Calculated properties

PET-OMat-S (machine-learned potential) predicts that ZrVCu<sub>2</sub>Si<sub>4</sub> (space group #99) has a volume per atom of 14.2 Å³ per atom. r2SCAN+rVV10 predicts that ordered PtS<sub>0.6</sub>SeTe<sub>0.4</sub> (space group #156) (at 8 GPa) has a volume per atom of 18.5 Å³ per atom. Measurements on C6H4ClNO2 (P1) find a volume of 11.08 Å³/atom (90 K, diffraction). r2SCAN+D3(BJ) gives C<sub>6</sub>H<sub>4</sub>ClNO<sub>2</sub> (space group #1) a volume per atom of 10.8 Å³ per atom. r2SCAN gives Tl<sub>2</sub>MnGaO<sub>6</sub> (space group #1) a volume per atom of 11.6 Å³ per atom. r2SCAN+rVV10 gives Ba<sub>6</sub>Rh<sub>2</sub>Ag (space group #162) a volume per atom of 43.5 Å³ per atom. r2SCAN predicts that Sc<sub>5</sub>Co<sub>4</sub>Ru (space group #123) has a volume per atom of 15.7 Å³ per atom. r2SCAN predicts that Ta<sub>8</sub>B<sub>11</sub> (space group #44) has a volume per atom of 10.4 Å³ per atom. r2SCAN+D3(BJ)-ATM predicts that Sr2HfPtO6 (space group C2/m) has a volume per atom of 12.9 Å³ per atom. r2SCAN gives FeCo<sub>7</sub> (space group #69) a volume per atom of 10.9 Å³ per atom. MS0 predicts that CsLi<sub>2</sub>Cl<sub>3</sub> (space group #115) has a volume per atom of 25.2 Å³ per atom. PBEsol predicts that K<sub>3</sub>BAs<sub>2</sub> (space group #15) has a volume per atom of 30.3 Å³ per atom. r2SCAN gives ScPd2Bi (space group Fm-3m) a volume per atom of 18.8 Å³ per atom.